{"formula": "tetragonal zinc diarsenide", "sg": "P4_32_12, No. 96", "case": "Si replacing As (Si_As), site 8b at 0.17 0.69 0.45", "xc": "DD-RSH-CAM", "remark": "further charges may be stable", "E(0/-1) - E_VBM [eV]": 0.57, "E_CBM - E(0/-1) [eV]": 1.16}
{"formula": "monoclinic Mg4MnSe5", "sg": "Cm, No. 8", "xc": "DFT-r2SCAN", "magnetic ordering temperature in the mean-field approximation [K]": 135, "asymptotic Curie temperature [K]": -136, "total magnon bandwidth W_mag [meV]": 14, "maximum magnon velocity v_max [km s⁻¹]": 8.9}
{"formula": "Sn5Se6", "sg": "R-3m", "xc": "r2SCAN+rVV10", "length of lattice vector a [Å]": 4.108, "unit cell dimension c [Å]": 60.16, "crystallographic density Dx [g cm⁻³]": 6.047, "average nearest-neighbour interatomic distance [Å]": 2.835, "shortest Sn nearest-neighbour distance [Å]": 2.767, "distance from tin to the furthest atom in its first coordination sphere [Å]": 3.165}
{"formula": "2H-MoTe2", "sg": "P63/mmc", "case": "F on Te's site, in the growth that favours it most", "xc": "r2SCAN+rVV10 with HSE06 band edges", "defect formation enthalpy with the Fermi energy at midgap [eV]": 1.74}
{"formula": "K2HgZn2GeTe6", "sg": "C2/c", "case": "(001) surface", "xc": "DFT-r2SCAN", "surface energy γ [J/m^2]": 0.16}
{"formula": "Nb3.667V1.333Se4", "sg": "I4/m, No. 87", "case": "chemically disordered alloy", "xc": "DFT-r2SCAN", "volume [Å³ per atom]": 18.7}
{"formula": "hexagonal AuSc2Si2Zn", "sg": "P-6m2, No. 187", "case": "on the lattice of La2AuZnSi2", "xc": "DFT-r2SCAN", "density of states within about 0.2 eV of the Fermi energy [states/eV per atom]": 0.612}
{"formula": "SnSiO4", "sg": "P2221", "xc": "DFT-PBEsol", "electron band mass [m0]": 0.66}
{"formula": "tetragonal Ca2LiO6Ru", "sg": "I4/m, No. 87", "case": "+1.6% uniaxial strain along [110]", "xc": "OFR2", "density of states within about 0.2 eV of the Fermi energy [states/eV per atom]": 0.373, "spin polarization ratio near the Fermi energy [%]": 73.58, "maximum local spin moment [Bohr magnetons]": 0.615}
{"formula": "CuSe6Br2", "sg": "P-1", "xc": "r2SCAN+rVV10", "energy separation to the next valence band of the same spin [eV]": 0.00}
{"formula": "monoclinic magnesium metagermanate", "sg": "P2_1/m, No. 11", "case": "at 1 GPa", "xc": "rev-vdW-DF2", "electron band mass [m0]": 0.37}
{"formula": "monoclinic CeHO5S", "sg": "P2_1/c, No. 14", "xc": "r2SCAN+U", "volume [Å³ per atom]": 11.8, "experiment": "volume = 11.77 Å³/atom (293 K, diffraction)"}
{"formula": "tetragonal Co8Cr", "sg": "I4/mmm, No. 139", "xc": "DFT-PBEsol", "remark": "doubtful", "volume [Å³ per atom]": 10.4}
{"formula": "tetragonal BaBi4Br2O6", "sg": "I4/mmm, No. 139", "case": "p-type carriers", "xc": "r2SCAN + spin-orbit coupling", "remark": "The undoped crystal's own electrons and holes change the coefficient by 10 μV/K or more up to 10²¹ per cm³ at 300 K, up to 10²¹ at 600 K and up to 10²¹ at 900 K, and the second set's often at heavier doping and lower temperature too. Those values, of which some even have their sign reversed, hang on the overlap, and on giving electrons and holes the same relaxation time. r2SCAN can close a real gap", "Seebeck coefficient α for a doping density of 1e+18/cm³ at 600 K [uV/K]": -9, "Seebeck coefficient α for a doping density of 1e+19/cm³ at 600 K [uV/K]": -9, "Seebeck coefficient α for a doping density of 1e+20/cm³ at 600 K [uV/K]": -6, "Seebeck coefficient α for a doping density of 1e+21/cm³ at 600 K [uV/K]": 12}
{"formula": "ScMnPdPt", "sg": "Pmmm", "xc": "r2SCAN + spin-orbit coupling", "magnetocrystalline anisotropy constant [MJ/m³]": 3.46, "E_MAE [meV per magnetic atom]": 1.4}
{"formula": "tetragonal In5P3Sb2", "sg": "I-4m2, No. 119", "xc": "PET-OMat-S (machine-learned potential)", "frequency of the lowest Γ-point optical mode (negative values denote imaginary frequencies) [cm^-1]": 34.71, "κl,avg (300 K) [W/(m·K)]": 7.792, "phonon thermal conductivity perpendicular to the c-axis at 300 K [W/(m·K)]": 9.206, "mean κ_lat of the monoisotopic crystal at T = 300 K [W/(m·K)]": 7.816}